{"formula": "Y3MnO6", "sg": "Cmc21", "case": "at 300 K", "xc": "r²SCAN+U", "cubic anharmonic force as a percentage of the harmonic force at classical thermal displacements": 15, "Γ_4ph as a percentage of Γ_total for heat-carrying phonons": 10, "percentage contribution of tunneling to thermal conductivity": 17}
{"formula": "Hf11N12", "sg": "R-3m", "case": "(20-25) surface", "xc": "r2SCAN meta-GGA", "surface energy γ [J/m2]": 1.92}
{"formula": "MnScSi", "sg": "Pnma", "case": "in the ScMnGe lattice", "xc": "HSE06 hybrid DFT", "density of states within about 0.4 eV of the Fermi energy [states/eV per atom]": 0.513, "maximum atom-resolved spin moment [Bohr magnetons]": 3.791}
{"formula": "Al3CuIrCoHf3", "sg": "P-6", "xc": "r2SCAN meta-GGA", "net magnetic moment μ [μB/atom]": 0.05}
{"formula": "Fe(100) on IrO2(110)", "xc": "r²SCAN+rVV10", "separation work [J/m2]": 3.39, "minimum atom–atom distance between film and substrate [Å]": 1.77, "contact potential difference [eV]": -2.20}
{"formula": "β-Al0.75In0.5Ga0.75O3/β-Al0.5In0.25Ga1.25O3 on β-Al0.75In0.5Ga0.75O3(001)", "xc": "a dielectric-dependent hybrid + SOC", "band offset CBM(β-Al0.5In0.25Ga1.25O3) − CBM(β-Al0.75In0.5Ga0.75O3) [eV]": 0.067, "computed band gap E_g of β-Al0.75In0.5Ga0.75O3 [eV]": 4.942, "computed band gap E_g of β-Al0.5In0.25Ga1.25O3 [eV]": 4.977}
{"formula": "SnVHf2Se8", "sg": "P2/m", "xc": "GAM", "remark": "not the ground state", "density of states within about 0.4 eV of the Fermi energy [states/eV per atom]": 0.442, "spin polarisation near the Fermi level [%]": 54.11, "maximum atom-resolved spin moment [Bohr magnetons]": 1.607}
{"formula": "Sr2CsCl5", "sg": "Immm", "xc": "r²SCAN+rVV10", "RMS atomic displacement (Cl, a axis, 298 K) [Å]": 0.153, "√⟨u_b²⟩ of Cl at 298 K [Å]": 0.138, "√⟨u_c²⟩ of Cl at 298 K [Å]": 0.132}
{"formula": "IrRuVMg", "sg": "F-43m", "xc": "r2SCAN meta-GGA", "Re ε_r at 633 nm wavelength": 16, "imaginary relative permittivity (2nk) at 633 nm": 53}
{"formula": "AlGaAsSb", "sg": "R3m", "xc": "DFT (PBEsol)", "computed occupied-unoccupied gap [eV]": 0.000}
{"formula": "AgTaO3", "sg": "P4/mbm", "xc": "r2SCAN meta-GGA", "average volume per atom [Å³/atom]": 12.2, "measured": "AgTaO3 (R3c): volume 12.10 Å³/atom (diffraction)"}
{"formula": "Y4Sb3Te", "sg": "Pm-3m", "xc": "r²SCAN+rVV10", "average volume per atom [Å³/atom]": 29.3}